r2SCAN shifted to the HSE06 gap gives IrAg₂F₇ (No. 15) a n(589 nm) nearly ⊥ ab of 1.87, a RI at 589 nm (along b) of 2.15 and a principal refractive index at 589 nm (3° from a) of 2.25.
HSE12s gives a nanosheet of Mo₃S₃SeTe₂ (No. 8) (2 ML) a calculated direct band gap of 0.923 eV and a reciprocal of the direction-averaged inverse hole effective mass of 0.728 m_e.
r2SCAN+rVV10 gives SnAg₂Se₃ (No. 43) an electric field gradient (EFG) Vzz at tin nuclei of -8.71 ×10²¹ V/m² and a ηQ(Sn) of 0.44.
r²SCAN gives SnCuHf (No. 186) (remark: without LO-TO splitting) a maximum zone-center phonon frequency (no LO-TO splitting) of 208 1/cm.
r²SCAN predicts that AuBiAs (P213) has a K0 of 84 GPa.
r2SCAN+rVV10 predicts that ordered In₀.₇₅Al₀.₂₅Sb (No. 121) (temp. 300 K) has a third-order force as a percentage of the second-order force for classical thermal displacements of 18, a percentage of the inverse lifetime of heat-carrying phonons due to four-phonon collisions of 20 and a percentage contribution of tunneling to thermal conductivity of 1.
r2SCAN+rVV10 predicts that YTeI (No. 59) has a G of 14.4 GPa, an elastic modulus of 35.3 GPa, a Poisson's ratio of 0.23, a volumetric mass density of 4.99 g cm⁻³, an incompressibility K of 18.1 GPa and an AU of 2.1.
HSE06+D3(BJ) gives CS₁₄ (No. 166) (under 1.5 GPa) a calculated direct band gap of 3.351 eV and a reciprocal of the direction-averaged inverse hole effective mass of 2.225 m_e.
r²SCAN gives delta-WC a percent a-axis strain at 1% volumetric strain of 0.36 and a % change in c per 1% change in cell volume of 0.27.
r²SCAN predicts that Pd14BiSb (P4/mmm) has a formation energy per atom of -0.17 eV per atom.
r2SCAN + spin-orbit coupling predicts that AgAlTeSe (I212121) has a 900 K conductivity-to-relaxation-time ratio (undoped) of 0.00056 ×10¹⁸ per Ω m s.
r2SCAN+rVV10 gives ZnCu₂RhBa₄ (No. 187) a formation energy per atom of -0.13 eV per atom.
r2SCAN+rVV10 predicts that sodium fluoride (100) [Fm3̄m] on top of germanium (100) [Fd3̄m] has a W_sep of 0.244 J m⁻², a shortest distance across the interface of 2.01 Å and an interface dipole of -1.42 eV.
HSE06 predicts that an oxygen monovacancy (V_O) in β-TaLi₃O₄ (8f lattice site located at 0.2, 0.12, 0.37) (remark: further charges may be stable) has a (+/2+) defect level above the top of the valence band of 3.92 eV, a (+/2+) defect level below the bottom of the conduction band of 2.29 eV, a (0/+) defect level above the top of the valence band of 4.64 eV, a (0/+) defect level below the bottom of the conduction band of 1.57 eV, a (-/0) defect level above the top of the valence band of 5.35 eV and a (-/0) defect level below the bottom of the conduction band of 0.86 eV.
r2SCAN+U gives V₂SiO₄ (100) (No. 62) (terminated by V over 2 O) a sphere-integrated magnetic moment of the topmost vanadium atoms of 1.98 μ_B.
r2SCAN+rVV10 with HSE06 band edges predicts that a sulfur-for-fluorine substitution (S_F) in Te₂O₃F₂ (No. 2) (2i site at (0.18, 0.46, 0.71)) (remark: further charges may be stable) has a (+/3+) defect level above the top of the valence band of 1.38 eV, a (+/3+) defect level below the bottom of the conduction band of 3.28 eV, a (0/+) defect level above the top of the valence band of 1.57 eV, a (0/+) defect level below the bottom of the conduction band of 3.09 eV, a (-/0) defect level above the top of the valence band of 1.79 eV and a (-/0) defect level below the bottom of the conduction band of 2.87 eV.
r²SCAN gives Au₅CuSi (No. 123) a density of electronic states at εF of 0.33 per eV per atom.
r²SCAN gives Cu₂ZrSi₂ (No. 139) a G of 77 GPa and an elastic modulus of 199 GPa.
HSE06+D3(BJ) gives VTiI₆ (No. 162) (remark: not the ground state) a magnetic moment of 0.37 μB/atom.
G0W0+BSE gives TiBaF₆ (No. 166) (under uniaxial strain of +2.4% in the [112̄0] direction, other dimensions fixed) a binding energy of the first direct exciton of 3.097 eV, a spectral position of the lowest-energy bright exciton of 6.219 eV and a n(589 nm) with excitonic effects of 1.599.
r2SCAN+rVV10 predicts that MgCs₂Cl₄ (No. 62) (remark: without LO-TO splitting) has a maximum zone-center phonon frequency (no LO-TO splitting) of 398 1/cm.
SevenNet-0 (machine-learned potential) gives In₂Si₂S₃O₃ (No. 1) a Hill shear modulus of 19.68 GPa, a modulus of elasticity (Hill average) of 51.86 GPa, a Poisson's ratio (Voigt–Reuss–Hill average) of 0.317, a polycrystalline longitudinal sound velocity of 4.321 km/s, a transverse elastic wave velocity in the polycrystal of 2.235 km/s and a Debye temperature ΘD from the average sound velocity of 283.6 K.
HSE06 predicts that Heusler Co₂MnSi (No. 225) ((110) in-plane biaxial strain of +4.5%, no out-of-plane cell relaxation) (remark: without LO-TO splitting) has a maximum zone-center phonon frequency (no LO-TO splitting) of 304 1/cm.
HSE06 predicts that quartz-type BPO₄ (No. 152) has a calculated VBM–CBM gap of 9.43 eV.
r²SCAN gives RhAuF₅ (No. 15) an energy above the hull (EAH) of 99 meV/atom, a cohesive energy of 3.27 eV per atom, a volumetric mass density of 6.22 g cm⁻³ and a spin-orbit-corrected formation energy per atom of -1.384 eV per atom.
HSE06 predicts that antiperovskite BiCa₃N (100) (terminated by a half-occupied layer of Ca₂N over CaBi, from the bulk band edges) has a surface electron affinity of 1.30 eV.
r²SCAN predicts that PtGa₂ deposited on germanium (111) has an interface energy per unit area of 0.51 J m⁻².
r2SCAN, harmonic predicts that wurtzite LiF (No. 186) has a lowest zone-centre optical mode frequency calculated with r2SCAN (negative if imaginary) of 152 1/cm, a frequency of the top phonon branch at Γ at the r2SCAN level, ignoring LO-TO splitting of 547 1/cm, a lowest cell-doubling phonon frequency (r2SCAN, negative if imaginary) of 108 1/cm, a phonon ω_min (r2SCAN, negative if imaginary, else 0) of 0 1/cm, a highest lattice vibrational frequency from the r2SCAN meta-GGA of 690 1/cm and an average phonon frequency (r2SCAN) of 359 1/cm. In the lab, LiF (Fm-3m) shows a highest zone-centre phonon of 305.2 cm⁻¹.
r²SCAN gives AgCaSeF (No. 129) an electric field gradient (EFG) Vzz at selenium nuclei of 12.3 ×10²¹ V/m², a ηQ(Se) of 0.00, an electric field gradient (EFG) Vzz at fluorine nuclei of -0.24 ×10²¹ V/m² and a ηQ(F) of 0.00.
r²SCAN gives Cu3ScO3 (P2/c) a cell volume per atom of 12.3 A^3/atom.
r2SCAN+rVV10 gives Ag3TiS4 (P-43m) (remark: has imaginary modes) a largest imaginary phonon frequency of -10 1/cm and a maximum phonon frequency of 410 1/cm.
r2SCAN with HSE06 band edges gives an AgMg gate on a-HfO₂ (remark: a learned potential made the glass; doubtful) a φBp of 4.446 eV.